{"formula": "tin disulfide", "sg": "Pnnm", "xc": "PBEsol", "remark": "without LO-TO splitting", "highest-frequency Γ mode without LO–TO splitting [cm^-1]": 385, "experimental value": "SnS2 (P-3m1): highest zone-centre phonon 339 cm⁻¹ (single crystal, room-temperature far-infrared reflectivity)"}
{"formula": "Ba2Zn3Sn", "sg": "Fmmm", "xc": "r2SCAN", "elastic stiffness constant C11 [GPa]": 65.9, "elastic stiffness constant C12 [GPa]": 26.5, "elastic stiffness constant C13 [GPa]": 20.8, "elastic stiffness constant C22 [GPa]": 45.9, "elastic stiffness constant C23 [GPa]": 22.6, "elastic stiffness constant C33 [GPa]": 69.4}
{"formula": "ZrTa2Te6", "sg": "C2/m", "xc": "r2SCAN+rVV10", "electric field gradient (EFG) V_zz at zirconium nuclei [×10²¹ V/m²]": -5.92, "EFG asymmetry parameter η at the Zr site": 0.47, "magnitude of C_Q(Zr) [MHz]": 25.2, "highest nuclear quadrupole resonance frequency of zirconium [MHz]": 7.28, "electric field gradient (EFG) V_zz at tantalum nuclei [×10²¹ V/m²]": -18.3, "EFG asymmetry parameter η at the Ta site": 0.26}
{"formula": "NaBC6H3F5", "sg": "P21", "xc": "r2SCAN+rVV10", "average Bader charge of Na [e]": 0.89, "average Bader charge of B [e]": 1.86, "average Bader charge of C [e]": 0.43, "average Bader charge of H [e]": -0.65, "average Bader charge of F [e]": -0.68}